Computed values

crystal; symmetry; system; method; remark; result; experimental value
monoclinic Cu3Ag2Au2; C2/m, #12; -; r2SCAN; -; bulk modulus 135 GPa; -
cubic Hf2FeCo; Fm-3m, #225; -; r2SCAN; -; "interband ε2 (3 eV) 17; interband ε2 (5 eV) 11"; -
ZnS; -; Cl migration by the vacancy mechanism, zinc-blende, on S's site, paired with a vacancy of S, charge +1; HSE06; this method missed its lab check; migration barrier (in all three dimensions) 2.78 eV; -
Ag4CuAl5; P4/mmm; on the lattice of Rh4CuAl5; PBEsol; -; density of states within about 0.2 eV of the Fermi level 0.314 states/eV per atom; -
orthorhombic gallium phosphate (GaPO4); Pbca, #61; -; HSE06; -; calculated band gap 6.64 eV; GaPO4 (P3121): band gap = 7.1 eV
cubic TiIrBi; F-43m, #216; -; r2SCAN; -; "electron density of states mass 0.27 m_e; effective density of conduction states at 300 K 3.5e+18 per cm³; distance to the next conduction band 1.03 eV; hole mass 0.89 m_e; hole density of states mass 2.8 m_e; effective density of valence states at 300 K 1.1e+20 per cm³"; -
Ba2MgWO6(100) covered by Fe(100); -; -; r2SCAN+rVV10; -; "shortest distance across 1.91 Å; interface dipole -0.486 eV"; -
monoclinic Mg2Sn2AsP3; C2, #5; hole transport; r2SCAN+SOC; -; "highest power factor over relaxation time (300 K) 14 ×10¹⁰ W/(m K² s); highest power factor over relaxation time (600 K) 43 ×10¹⁰ W/(m K² s); highest power factor over relaxation time (900 K) 69 ×10¹⁰ W/(m K² s)"; -
Co3Sb4O6F6; R3; at 300 K; r2SCAN+U; -; "frequency below which heat is carried (50%) 47 cm-1; frequency below which heat is carried (90%) 224 cm-1"; -
tetragonal Ti2AlSi2; P4/mbm, #127; -; r2SCAN; -; net moment 0.19 μB/atom; -
trigonal MgBe2As2; P-3m1, #164; -; HSEsol; -; volume 15.6 Å³/atom; -
orthorhombic Ta2Nb10RuAu3; Pmmm, #47; -; r2SCAN; -; "field gradient Vzz (Ta) -16.0 ×10²¹ V/m²; field gradient's asymmetry (Ta) 0.87; quadrupole coupling size (Ta) 1225 MHz; highest NQR line (Ta) 241 MHz; field gradient Vzz (Ru) 0.48 ×10²¹ V/m²"; -
FeF2; C2/m; -; r2SCAN+U; -; "Curie temperature 43 K; mean field temperature 60 K; Curie Weiss temperature -40 K; magnon bandwidth 11 meV; spin wave stiffness 43 meV Å²; exchange stiffness 0.60 pJ/m"; "FeF2 (P42/mnm): highest magnon energy = 9.79 meV (by inelastic neutron scattering); FeF2 (amorphous): Curie temperature = 21 K; FeF2 (phase not stated): Curie-Weiss temperature = -117 K (body-centred tetragonal magnetic ion lattice)"
monoclinic Ra2AcNbO6; C2/m, #12; -; r2SCAN; -; "field gradient Vzz (Ra) -10.1 ×10²¹ V/m²; field gradient's asymmetry (Ra) 0.89; field gradient Vzz (Ac) -10.8 ×10²¹ V/m²; field gradient's asymmetry (Ac) 0.67; field gradient Vzz (Nb) -0.59 ×10²¹ V/m²; field gradient's asymmetry (Nb) 0.83"; -
4H-SiC(0001) contacted by V; -; -; r2SCAN with HSE06 band edges; this method failed its lab check; "electron barrier 0.98 eV; hole barrier 2.16 eV"; -
Al3P2N; P-4m2; -; r2SCAN0; -; volume 16.2 Å³/atom; -